compound	unit-cell volume (measured) [Å³]
Bi2Sm2Ti3O12 (Aurivillius, I4/mmm, 38 atoms per cell)	471.3
Ba3Fe2TeO9 (alloy, P63/mmc, Z = 2, 300 K, neutron powder diffraction)	408.8
ScVO4 (I41/amd, Z = 4, powder)	282
Mg3Al2Si3O12 (pyrope (garnet), Ia-3d, Z = 8, 296 K, X-ray diffraction)	1503
C10H11O3 (C2, 96 atoms per cell, 293 K, diffraction)	854.3
Mg24Y5 (αMn type, I-43m, Z = 2)	1426
GdBe2B5O11 (Pna21, 76 atoms per cell, 293 K, diffraction)	749.4
Na2Mn2O3 (P43212, Z = 4, 293 K, diffraction)	390.6
KBr (fcc, Fm-3m, 8 atoms per cell, 0 K, extrapolated from room temperature to static limit, zero-point motion removed)	278.4
LiCl (Fm-3m, 8 atoms per cell, 298 K)	135.8
CsSn2Cl5 (I4/mcm, Z = 4, diffraction structure refinement)	989.2
FeO (rock-salt, Fm-3m, 8 atoms per cell, Fe-deficient Fe1-xO)	81.41
GeTe (cubic, Fm-3m, Z = 4, 733 K)	214.9
Li2CdPb (Fm-3m, 16 atoms per cell, diffraction)	299.4
YCo3 (R-3m, hexagonal axes, 36 atoms per cell, diffraction)	532.5
SnH6Au2C6N4 (C2/c, 76 atoms per cell, 295 K, diffraction)	1242
C6H5O8Tb (P-1, 40 atoms per cell, 293 K, diffraction)	410.9
SiBr3 (C2/m, 16 atoms per cell, 173 K, diffraction)	540.1
Mo3Ga (A15, Pm-3n, Z = 2)	120.9
WCl6 (α, R-3, hexagonal axes, Z = 3)	538.5
PbBi4Te7 (trigonal, P-3m1, Z = 1, XRD)	404.6
SmMnB4 (Pbam, Z = 4, diffraction)	240.4
LaNi5 (P6/mmm, 6 atoms per cell)	86.8
Ba2YOsO6 (cubic ordered double perovskite, Fm-3m, 40 atoms per cell, 3.5 K, neutron powder diffraction)	580.8
Pu3Co (Cmcm, Z = 4, diffraction)	351.7
Ba2FeMoO6 (double perovskite, Fm-3m, Z = 4)	523.6
Mg2Ge (Fm-3m, 12 atoms per cell, 300 K)	259.4
ScCo6Ge6 (HfFe6Ge6 type, P6/mmm, Z = 1)	172.7
CaC2 (C11, I4/mmm, 6 atoms per cell)	96.05
C6H3ONClF3 (P21/c, Z = 4, 120 K, diffraction)	717.2
Sr8CaCu4Re3O24 (Pm-3m, Z = 1, diffraction)	506.5
K2Ni2(SO4)3 (cubic langbeinite, P213, 76 atoms per cell, single crystal, 301 K, single-crystal X-ray diffraction)	951.6